Computed values

Q: What does PBEsol+DMFT at 600 K with a fixed double counting give for tetragonal Fe2Ir2H (space group I4/mmm) (double counting: fixed, kelvin: 600)?
A: The magnetic ions' share of the states at the poorer edge of the gap by DMFT, taken as 0 if there is no gap or a wide band sets it is 0.0 %.

Task: estimate the r2SCAN result for rhombohedral Hf2Ni2Bi3 (space group R3m).
Answer: formation energy -0.28 eV per atom

In the lab, KBr (Fm-3m) shows a volume of 35.69 Å³/atom (diffraction).
Q: What does PBE give for rock-salt KBr (space group Fm-3m)?
A: The volume is 37.8 Å³ per atom.

In the lab, Ta2O5 (Amm2) shows a band gap of 4.0 eV (powder, diffuse reflectance).
Q: What does PBE0@PBE give for orthorhombic Ta2O5 (space group Cmmm) (initialized in the P2/m phase)?
A: The calculated smallest direct gap is 5.189 eV.

Q: What does r2SCAN+rVV10 give for Sc3Cr2O3Cl9 (space group P-3)?
A: The bulk modulus is 33 GPa.

Task: estimate the Boltzmann transport at a constant relaxation time (r2SCAN's bands fitted to HSE06's, with spin-orbit coupling) result for monoclinic ordered BiI0.5Br0.5 (space group C2/m) (temperature: 600, bands: hse06).
Answer: Seebeck coefficient without doping at 600 K -16 μV/K

When PdZnF6 (R-3) is measured, the density is 4.9 g/cm³ (LiSbF6 type, X-ray) and a = 4.95, c = 13.69 Å (LiSbF6 type).
Task: estimate the PBEsol result for rhombohedral PdZnF6 (space group R-3).
Answer: density 4.878 g/cm³, mean distance to the nearest neighbour 1.934 Å, lattice constant a 4.977 Å, lattice constant c 13.61 Å and mean distance from the Zn site to its 6 nearest neighbours 2.014 Å

Task: estimate the r2SCAN+U+rVV10 result for monoclinic LiFeCl4 (space group P21/c).
Answer: largest atomic moment 4.01 μB, magnetisation 0.00 T and lead of parallel spins over the best other order -70 meV per magnetic atom

Task: estimate the LDA result for zinc-blende Si0.5Ge0.5 (-2.4% biaxial strain in (001), no Poisson relaxation).
Answer: lowest optical phonon at the zone centre (negative if imaginary) 436.1 cm⁻¹

Q: What does PBEsol give for HgZn3Se2Te2 (space group Pmm2) (-1% biaxial strain in the (001) plane)?
A: The energy relative to the unstrained cell is 1.244 meV/atom and the mean in-plane stress, positive in tension is -0.645 GPa.

Q: What does Boltzmann equation in PET-MAD, on a structure that the potential relaxed and DFT didn't give for monoclinic KLaF4 (space group P21/m) (temperature: 300)?
A: The share of the lattice thermal conductivity that is tunnelling between modes at 300 K by the Boltzmann equation in a learned potential is 17 %, the share of the heat-carrying phonons' scattering that is by four-phonon collisions at 300 K by the Boltzmann equation in a learned potential is 9 % and the free path beyond which half of the heat is carried at 300 K by the Boltzmann equation in a learned potential is 8.2 nm.

Q: What does HSE06@PBE give for K4ZnAs2 (space group R-3m) (+2% biaxial strain in the (0001) plane)?
A: The calculated smallest direct gap is 1.389 eV.